First-principles data

crystal & symmetry & method & V/N [Å3/atom] & observed \\
\hline
ZrPbTl$_{2}$Se$_{4}$ & C2/c, monoclinic & DFT-r2SCAN & 28.8 & volume = 27.93 Å³/atom (296 K, diffraction) \\